DFT results

Q: What does PET-OMAD-S (machine-learned potential) give for rocksalt NaBr?
A: The atomic volume is 26.1 Å³ per atom.
In the lab, NaBr (Fm-3m) shows a volume of 26.64 Å³/atom (diffraction).

Q: What does r²SCAN+rVV10 give for PdPtSe4 (palladium platinum selenide) (C2/m)?
A: The atomic volume is 20.3 Å³ per atom.

Task: estimate the r²SCAN+rVV10 result for Cs2InGaCl6 (cesium indium gallium chloride) (Fm-3m).
Answer: atomic volume 30.0 Å³ per atom

Q: What does r²SCAN+U give for K4Ni3Mn5O18 (potassium nickel manganese oxide) (P1)?
A: The atomic volume is 13.1 Å³ per atom.

Task: estimate the r²SCAN+U result for Na2ZnO2 (sodium zinc oxide) (Ibam).
Answer: atomic volume 13.1 Å³ per atom

Q: What does r2SCAN meta-GGA give for B1 O4 P1 (F-43m)?
A: The atomic volume is 13.3 Å³ per atom.
Measurements on B1 O4 P1 (P3121) find a volume of 9.48 Å³/atom (diffraction).

Q: What does r²SCAN+rVV10 give for Cs2CeCl6 (P-3m1)?
A: The atomic volume is 31.7 Å³ per atom.
Experiment gives it a volume of 32.48 Å³/atom (diffraction).

Q: What does DFT-LDA give for MoHfC2 (molybdenum hafnium carbide) (P-3m1)?
A: The atomic volume is 11.4 Å³ per atom.

Task: estimate the r2SCAN meta-GGA result for GaAl3O6 (R3).
Answer: atomic volume 8.8 Å³ per atom

Task: estimate the DFT (PBE) result for rutile OsO2 (-3% biaxial strain parallel to (110)).
Answer: atomic volume 10.5 Å³ per atom
Measurements on unstrained OsO2 (P42/mnm) find a volume of 10.75 Å³/atom (diffraction).

Q: What does r2SCAN meta-GGA give for Li2BaMg2Ge2 (lithium barium magnesium germanide) (R-3m)?
A: The atomic volume is 22.8 Å³ per atom.
In the lab, it shows a volume of 22.88 Å³/atom (298 K, diffraction).

Q: What does r²SCAN+rVV10 give for NaMgAs (sodium magnesium arsenide) (R-3m)?
A: The atomic volume is 23.0 Å³ per atom.
In experiments on NaMgAs (P4/nmm), the volume is 23.18 Å³/atom (diffraction).

Q: What does r²SCAN+rVV10 give for LiBa2AgTe4 (lithium barium silver telluride) (P-4m2)?
A: The atomic volume is 31.4 Å³ per atom.

Task: estimate the DFT (PBE) result for B2 LuAu (Pm-3m) (+3% biaxial strain parallel to (001)).
Answer: atomic volume 22.3 Å³ per atom
Experiment gives unstrained LuAu (Pm-3m) a volume of 21.35 Å³/atom (diffraction).

Q: What does r2SCAN meta-GGA give for BiRhTe (bismuth rhodium telluride) (P213)?
A: The atomic volume is 23.6 Å³ per atom.

Q: What does r2SCAN meta-GGA give for TiCrAs2 (P-3m1)?
A: The atomic volume is 17.1 Å³ per atom.